[DFT (r2SCAN)] orthorhombic Pt₃Au₅ (space group Cmmm): imaginary part of the interband dielectric function at 3 eV = 11, imaginary part of the interband dielectric function at 5 eV = 5.2
[hybrid DFT (HSE06)] monoclinic Na₃LiZr₂Se₆ (space group C2/m): calculated band gap = 1.95 eV
[r2SCAN+rVV10 with HSE06 band edges] CuCl(110) [F4̄3m] with a Zn₂V₂O₇(021) [C2/m] overlayer: valence band discontinuity ΔEv (positive if higher in Zn₂V₂O₇) = -2.13 eV, conduction band discontinuity ΔEc (positive if higher in Zn₂V₂O₇) = -1.05 eV
[hybrid DFT (HSE06)] orthorhombic CuBiTe₃ (space group Cmc2₁): E_form = -0.17 eV atom⁻¹
[r2SCAN+rVV10] triclinic C₁₅H₁₂Cl₂N₂ (space group P1̄): electron effective mass m* = 2.60 m_0
[r2SCAN+rVV10 shifted to the HSE06 gap] C16H14O4 (space group P-1): refractive index n (λ → ∞) = 1.84, high-frequency dielectric constant ε∞ = 3.39, index of refraction n for 589 nm light = 1.96, long-wavelength Δn = 0.371, birefringence at 589 nm = 0.569, Abbe no. = 5.3
[PET-MAD-S 1.6 (machine-learned potential)] AlB2-type ZrB2 (space group P6/mmm): volume = 10.3 Å^3/atom [expt.: volume 10.18 Å³/atom (diffraction)]
[r2SCAN+rVV10 with HSE06 band edges] orthorhombic Ba₂MgAs₂ (space group Cmc2₁), Baᵢ defect (remark: further charges may be stable): zero-phonon line energy E_ZPL for capture of a hole by the defect with charge +1 = 1.25 eV, reorganisation energy λ for hole capture by a centre of charge +1 = 0.24 eV, average phonon energy ⟨ħω⟩ for hole trapping at a defect of charge +1 = 16 meV, lower bound on the electron–phonon coupling strength (Huang–Rhys S) for hole capture at defect charge +1 = 14.9, classical barrier for nonradiative hole capture in charge state +1 = 1.09 eV, PL peak position for radiative hole capture by the +1 charge state = 1.01 eV
[DFT (r2SCAN)] tetragonal TaMn₂FeC (space group P4/mmm): DOS at the Fermi level (SOC included) = 0.34 per eV per atom, cohesive energy Ec including the spin-orbit interaction = 5.23 eV atom⁻¹
[r2SCAN with HSE06 band edges] Y4Ga2O9 (space group P21/c), Y vacancy, site 4e at 0.41 0.63 0.06 (remark: further charges may be stable): triple donor level (2+/3+) above Ev = 0.51 eV, triple donor level (2+/3+) below Ec = 4.83 eV, double donor level (+/2+) above Ev = 0.77 eV, double donor level (+/2+) below Ec = 4.57 eV, triple acceptor level (3-/2-) above Ev = 1.93 eV, triple acceptor level (3-/2-) below Ec = 3.40 eV
[DFT (r2SCAN)] quartz (SiO₂) (space group P3₂21), As_Si-V_Si complex (remark: As_Si–v_Si(+1) may not be converged): pairing energy (positive means attraction) for (As_Si–V_Si)⁺ formed from As_Si⁺ + V_Si⁰ = 0.97 eV
[DFT (r2SCAN)] monoclinic BaPd₃P₂ (space group C2/m): Ba 5d projected DOS at the Fermi level (states/eV per Ba atom) = 0.36, Pd 4d projected DOS at the Fermi level (states/eV per Pd atom) = 0.33, P 3p projected DOS at the Fermi level (states/eV per P atom) = 0.44
[DFT (r2SCAN)] tetragonal La₂Bi₂OS₄F (space group P4̄m2): mean net atomic charge of La from Bader analysis = 2.11 e, mean net atomic charge of Bi from Bader analysis = 1.13 e, mean net atomic charge of O from Bader analysis = -1.34 e, mean net atomic charge of S from Bader analysis = -1.08 e, mean net atomic charge of F from Bader analysis = -0.82 e
[SevenNet-l3i5 (machine-learned potential)] hexagonal YNi₂Zn₃ (space group P6/mmm): lowest optical phonon frequency at Γ (imaginary shown as negative) = 66.12 cm-1
[DFT (r2SCAN)] monoclinic Ba₂LaCu₅S₆ (space group C2/m): barium electric field gradient (Vzz) = -1.65 ×10²¹ V/m², EFG asymmetry parameter η at the Ba site = 0.36, magnitude of CQ(Ba) = 9.41 MHz, highest Ba NQR frequency = 4.81 MHz, lanthanum electric field gradient (Vzz) = 3.28 ×10²¹ V/m², EFG asymmetry parameter η at the La site = 0.10
[DFT (r2SCAN)] rhombohedral Sr₃Pd₂ (space group R3̄): nearest-neighbour spacing d(Pd–Pd) = 2.88 angstrom, nearest-neighbour bond length d(Sr–Pd) = 3.09 angstrom
[DFT (r2SCAN)] CaPdZn2 (space group Cmcm): calcium electric field gradient (Vzz) = 2.17 ×10²¹ V/m², EFG asymmetry parameter η at the Ca site = 0.59, magnitude of CQ(Ca) = 2.14 MHz, highest Ca NQR frequency = 0.442 MHz, palladium electric field gradient (Vzz) = 5.85 ×10²¹ V/m², EFG asymmetry parameter η at the Pd site = 0.01
[DFT-PBEsol] trigonal Ga₄P₂AsSb (space group P3m1): volume = 22.7 Å^3/atom
[hybrid DFT (HSE06)] tetragonal Ga₂Al₃Bi₅ (space group I4̄m2), keeping the Ga₂Al₃Sb₅ lattice: calculated Eg^dir = 0.239 eV
[DFT-PBEsol] tetragonal CaMg₂Ag₂ (space group I4/mmm), ε_biax = +1% in the (100) plane: lowest optical phonon frequency at Γ (imaginary shown as negative) = 81.55 cm-1
[PBE0] alpha-CaF₂, V_F-V_F complex (remark: at or just beyond a band edge in HSE06): double acceptor level (2-/-) above Ev = 9.98 eV, double acceptor level (2-/-) below Ec = 0.23 eV
[DFT (r2SCAN)] tetragonal CuO (space group I4/m): volume = 11.3 Å^3/atom [expt.: CuO (C2/c): volume 9.85 Å³/atom (diffraction)]
[DFT (r2SCAN)] BaAuZn3 (space group I4mm): avg. Bader vol. (Ba) = 26.1 Å³, avg. Bader vol. (Au) = 28.4 Å³, avg. Bader vol. (Zn) = 18.8 Å³
[DFT (r2SCAN)] ZnW2O6 (space group P21/c): magnetic moment per atom = 0.00 μB per atom